Simulation summary

compound & symmetry & case & experiment & functional & remark & result \\
\hline
Mn$_{3}$PtNi$_{4}$ & C2/m, monoclinic & - & - & PBEsol+DMFT & - & largest screened d-shell local moment in the paramagnetic phase 3.511 μ_B; largest instantaneous d-shell moment m$_{inst}$ 3.675 μ_B \\
amorphous Ge$_{x}$Zr$_{1-x}$O$_{2}$ (x = 0.9)/GaN gate stack & - & - & - & r2SCAN & a learned potential made the glass & gate insulator density ρ$_{ins}$ 3.61 g/cc; ion-clamped dielectric constant of the insulator 2.65 \\
GaSnI$_{2}$Cl & Cmcm, orthorhombic & - & - & r2SCAN+rVV10 & - & conduction-band mass along the layers 0.47 m_e; electron effective mass m$_{n}$* (density of states) 0.73 m_e; electron effective density of states (Nc) at 300 K 1.6e+19 cm⁻³; E$_{CB2}$ − E$_{CB1}$ 0.06 eV; effective mass of a hole (m*$_{h}$) 0.54 m_e; in-plane hole effective mass 0.58 m_e \\
Ti$_{15}$VO$_{24}$ & P1, triclinic & - & - & r2SCAN+U & - & elastic tensor component C$_{44}$ 85.6 GPa; elastic tensor component C$_{55}$ 84.6 GPa; elastic tensor component C$_{66}$ 68.6 GPa; elastic tensor component C$_{14}$ -13.8 GPa; elastic tensor component C$_{15}$ -1.7 GPa; elastic tensor component C$_{16}$ -8.5 GPa \\
Sc$_{5}$Al$_{3}$N$_{8}$ & R$\bar{3}$m, rhombohedral & - & - & r2SCAN & - & direction-averaged hole mass m$_{h}$ (harmonic mean) 0.458 m_e \\
cubic TiS$_{2}$ & - & - & - & PET-MAD-S 1.6+D3(BJ) (machine-learned potential) & - & frequency of the lowest Γ-point optical mode (negative values denote imaginary frequencies) 104.3 cm^-1 \\
ZrCu$_{2}$Zn & Fm$\bar{3}$m, cubic & - & volume = 14.75 Å³/atom (diffraction) & vdW-DF-C09 & - & volume 14.1 Å^3/atom \\
TmOI & P4/nmm & Te on I's site & - & HSE06 & 4f levels left out & (0/-) defect level above the top of the valence band 1.31 eV; (0/-) defect level below the bottom of the conduction band 2.96 eV \\
PtCuAl$_{3}$ & P2$_{1}$/m, monoclinic & - & - & r2SCAN & - & resistivity–mean free path product along the worst axis 16.4 ×10⁻¹⁶ Ω m² \\
Sc$_{6}$Ge$_{2}$P$_{3}$Se & C2/m, monoclinic & - & - & r2SCAN & - & unscreened Drude plasma frequency ħω_p 2.87 eV; minimum unscreened plasma energy over polarizations 2.15 eV; energy of the lowest plasmon mode 17.33 eV; absorptance averaged over the solar spectrum in the opaque limit 55 %; fraction of daylight transmitted by a 10-nm-thick film 37 %; width of the hyperbolic region 0.00 eV \\
Y$_{2}$Fe$_{3}$Si$_{5}$ & P4/mnc, tetragonal & (110) facet, Fe termination above YSi & - & r2SCAN & - & electron work function 3.92 eV \\
Ti$_{5}$Ge$_{4}$ & Pnma, orthorhombic & at 300 kelvin & - & r2SCAN & metallic, and in good metals electrons carry most of the heat; the lattice part leaves out scattering by electrons, so may be too high & κ$_{e}$ at 300 K (Wiedemann–Franz, PBEsol) 6.9 W/mK; lattice thermal conductivity 5.3 W/mK; lattice thermal conductivity κ$_{l}$ in the absence of isotopic disorder 5.5 W/mK; lattice thermal conductivity at a crystallite size of 100 nm 3.6 W/mK; lattice thermal diffusivity 2.2 mm²/s; isochoric heat capacity Cv 2.36 MJ/(m³ K); heat-capacity-weighted mean anharmonic linewidth relative to frequency (%) 0.57 \\